At the LDA level, ScPd4Au (F-43m, No. 216) shows a volume of 15.8 Å³ per atom. According to PET-MAD-S 1.6 (machine-learned potential), LuNiGa5 (P4/mmm, No. 123) (+3% isotropic strain within the (001) plane) has a volume of 17.2 Å³ per atom. At the r2SCAN level, WMnIr2 (I4/mmm, No. 139) shows a volume of 14.3 Å³ per atom. At the r2SCAN+rVV10 level, C24H26Cr (P-1, No. 2) shows a volume of 8.9 Å³ per atom. At the r2SCAN level, α-PbO2-type tin(IV) oxide (Pbcn, No. 60) shows a volume of 11.9 Å³ per atom. In the lab, SnO2 (P42/mnm) shows a volume of 11.92 Å³/atom (diffraction). According to r2SCAN+rVV10, SnPtS4 (P-3m1, No. 164) has a volume of 20.9 Å³ per atom. At the rev-vdW-DF2 level, PbTa2O2F8 (P-1) shows a volume of 16.3 Å³ per atom. According to r2SCAN, Sc6NS5 (C2/m) has a volume of 16.7 Å³ per atom. At the r2SCAN+rVV10 level, YCr2AlO6 (R3) (R3 order with 100% unlike pairs) shows a volume of 10.3 Å³ per atom. According to SCAN+rVV10, CuPS3 (P42/mnm, No. 136) (pressure: 8 GPa) has a volume of 17.1 Å³ per atom. At the r2SCAN+rVV10 level, Ta6C2NCl6 (P-31m, No. 162) shows a volume of 16.9 Å³ per atom. At the r2SCAN+rVV10 level, ScZr2Te4 (C2/m, No. 12) shows a volume of 27.5 Å³ per atom.